According to r²SCAN, La3CuGeS7 (P63) has a n (E ⊥ c) of 2.606 and a refractive index for light polarized along the c axis of 2.557. At the LDA level, Au3CuNi2Pt6Rh4 (P1, No. 1) shows a calculated band-gap energy of 0.00 eV. At the the Bethe-Salpeter equation (on r²SCAN's bands) level, Rb2Li2Mg3H3F7 (I4mm) shows a BSE binding energy of the lowest singlet exciton of 1.588 eV, a ΔEST of 1293.2 meV, an oscillator strength of the first bright exciton along its strongest polarization direction of 18.4 per nm³, a total oscillator strength f_tot of the first bright exciton of 6.13 per nm³, an energy spacing from the lowest singlet exciton (S1) to the first nondark one of 0.000 meV and an energy of the first bright exciton relative to the lowest singlet exciton of 0.000 meV. At the perturbation theory (r²SCAN) level, La2Sr2O5 (Cmce, No. 64) shows an AMSET input high-frequency relative permittivity of 4.2. At the r²SCAN level, PtNi2Nb2 (P4/mbm, No. 127) shows a R(450 nm) of 59 %, a R(550 nm) of 55 %, a R(633 nm) of 51 % and a R(650 nm) of 51 %. According to r²SCAN, the (100) face of damiaoite (In2Pt) (outermost layer 2 In, subsurface Pt) has a workfunction of 3.70 eV. According to r²SCAN, Fe9ZrY2 (R-3m, No. 166) has an Y 4d contribution to N(EF) in states per eV per Y atom of 0.33, a Zr 4d contribution to N(EF) in states per eV per Zr atom of 0.52 and a Fe 3d contribution to N(EF) in states per eV per Fe atom of 0.53. According to r²SCAN+U, K2NaPuF6 (P21/c) has a valence band edge splitting ΔEv between spin channels of 4.40 eV and a fully spin-polarised energy range at the bottom of the conduction band of 0.61 eV. At the r²SCAN+rVV10 level, Ni2Sb2Se5 (P21/m) shows a calculated band-gap energy of 0.00 eV. According to r²SCAN+rVV10, CuRbBr2F (P21/m, No. 11) has a b-axis hole mass mh,b of 1.0 mₑ and an effective hole mass along the crystallographic c axis of 22 mₑ. According to r²SCAN+rVV10, La6CAs2 (P21/c, No. 14) has a cohesive energy of 5.22 eV atom⁻¹ and a ρ_calc of 6.37 g/cc. According to r²SCAN, TiO2 (C2/c) has a mean atomic volume of 16.1 Å³/atom. Measurements on TiO2 (P42/mnm) find a volume of 10.41 Å³/atom (diffraction). At the r²SCAN+rVV10 level, In2BaSb4 (Pnma, No. 62) shows a splitting of the top two valence bands of 0.13 eV. According to HSE06, In3BAl2Sb6 (Pmm2, No. 25) has an enthalpy of formation of -0.05 eV atom⁻¹. At the anisotropic Eliashberg theory in r²SCAN level, Ti2CN (R-3m, No. 166) shows a superconducting transition temperature from anisotropic Eliashberg theory in r2SCAN, including any correction for spin-orbit coupling of 2.4 K. According to r²SCAN, V4GeC2S (P-6m2, No. 187) has an electronic density of states at the Fermi level N(EF) of 0.67 per eV per atom. According to r²SCAN, Ga4PdBa2Ge3 (P-4m2, No. 115) has an ε2 at 0.5 eV excluding the intraband (Drude) term of 85, an ε2 at 0.75 eV excluding the intraband (Drude) term of 40, an ε2 at 1 eV excluding the intraband (Drude) term of 37, an ε2 at 1.25 eV excluding the intraband (Drude) term of 32, an ε2 at 1.5 eV excluding the intraband (Drude) term of 20 and an ε2 at 2 eV excluding the intraband (Drude) term of 21. According to r²SCAN+rVV10, C12H16ClN3O2S (P-1) has a nearest-neighbour H–O distance of 0.97 Å, a nearest-neighbour H–N distance of 1.02 Å, a nearest-neighbour C–H distance of 1.08 Å, a nearest-neighbour C–O distance of 1.23 Å, a nearest-neighbour C–N distance of 1.31 Å and a minimum C–C interatomic distance of 1.38 Å. At the r²SCAN+rVV10 level, CsKGe2H6 (Pm) shows a conduction-band effective mass of 0.67 mₑ. At the HSE06 level, PuMn4S8 (R-3m, No. 166) shows a calculated spin-resolved band gap (one channel) of 2.48 eV. According to r²SCAN, ordered Ba0.5Sr0.5Al2 (Imm2, No. 44) has an electronic density of states at the Fermi level N(EF) of 0.13 per eV per atom. At the r²SCAN level, Ru3Nb3Ge2Si (P31m, No. 157) shows a density of states within about 0.2 eV of the Fermi energy of 0.575 states/eV per atom. According to r²SCAN, Au2La2Sr (P4/mbm, No. 127) has a La quadrupolar coupling constant CQ (absolute value) of 32.6 MHz and a maximum lanthanum nuclear quadrupole resonance (NQR) frequency of 6.75 MHz. At the r²SCAN level, PdCo2K2Se4 (Fmmm, No. 69) shows a Co quadrupolar coupling constant CQ (absolute value) of 105 MHz, a maximum cobalt nuclear quadrupole resonance (NQR) frequency of 21.6 MHz, a Vzz at the Se nucleus of 8.38 ×10²¹ V/m² and an EFG asymmetry (Se) of 0.76.